{"formula": "Ba3Co(CN)3", "sg": "P63/m", "xc": "r²SCAN", "rate of change of the band gap with pressure [meV/GPa]": 16.5, "calculated change in band gap per unit volumetric strain [eV]": -0.92, "calculated slope of the minimum direct gap vs. ln(V/V_0) [eV]": -2.69, "bulk modulus of elasticity [GPa]": 55.5}
{"formula": "CoV₃O₈", "sg": "P1", "xc": "HSE06", "calculated band gap E_g [eV]": 2.2}
{"formula": "InS", "sg": "P6̄m2", "case": "hole transport", "xc": "HSE06 + spin-orbit coupling", "S at carrier concentration 1e+18 cm⁻³ and T = 300 K [uV/K]": 465, "S at carrier concentration 1e+19 cm⁻³ and T = 300 K [uV/K]": 271, "S at carrier concentration 1e+20 cm⁻³ and T = 300 K [uV/K]": 103}
{"formula": "MgZn₄S₅", "sg": "P3m1", "xc": "r²SCAN", "Mg-projected mean phonon frequency [cm^-1]": 279, "Zn-projected mean phonon frequency [cm^-1]": 148, "S-projected mean phonon frequency [cm^-1]": 265}
{"formula": "ZnSnSbP", "sg": "I212121", "xc": "r2SCAN+rVV10", "elastic stiffness C11 [GPa]": 88.8, "elastic stiffness C12 [GPa]": 47.0, "elastic stiffness C13 [GPa]": 44.9, "elastic stiffness C22 [GPa]": 90.3, "elastic stiffness C23 [GPa]": 44.7, "elastic stiffness C33 [GPa]": 92.1}
{"formula": "cubic Sc₂O₃ (100) with an orthorhombic Mg₂SiO₄ (010) overlayer", "xc": "r2SCAN+rVV10", "interfacial work of separation [J m⁻²]": 2.39, "shortest nearest-neighbour distance across the interface [Å]": 1.93, "interface dipole (ID) [eV]": 0.56}
{"formula": "Fm-3m NaF(100) on C2/m Sc2Si2O7(010), fit 2", "xc": "r2SCAN+rVV10", "interfacial work of separation [J m⁻²]": 0.911, "shortest nearest-neighbour distance across the interface [Å]": 2.09, "interface dipole (ID) [eV]": -0.837}
{"formula": "C₂₂H₁₇N", "sg": "C2", "case": "under an applied pressure of 3 GPa", "xc": "PET-OMAD-S+D3(BJ) (machine-learned potential)", "atomic volume [Å³/atom]": 8, "measured": "C22H17N (C2) at ambient pressure: volume 9.67 Å³/atom (133 K, diffraction)"}
{"formula": "CsLi₂NbS₄", "sg": "I4̄2m", "xc": "r2SCAN+rVV10 shifted to the HSE06 gap", "refractive index extrapolated to infinite wavelength": 2.20, "electronic dielectric constant": 4.83, "optical constant n at 589 nm": 2.35, "Δn(λ → ∞)": 0.047, "optical birefringence at 589 nm": 0.064, "constringence": 9.7}
{"formula": "CoNi2Pt", "sg": "I-4m2", "xc": "r²SCAN", "mass per unit volume [g/cc]": 12.9}
{"formula": "brownmillerite Sr₂ScGaO₅", "case": "Vac_{Sc}", "xc": "r2SCAN with HSE06 band edges", "number of unpaired electrons in the -2 charge state": 1, "number of unpaired electrons in the -3 charge state": 0.00}
{"formula": "La₄Ni₂Ag₅", "sg": "P2/m", "xc": "r²SCAN", "electric field gradient (EFG) V_zz at nickel nuclei [×10²¹ V/m²]": 6.22, "(V_xx − V_yy)/V_zz at the Ni site": 0.46, "Ni quadrupolar coupling magnitude [MHz]": 24.4, "frequency of the uppermost Ni NQR line [MHz]": 12.6}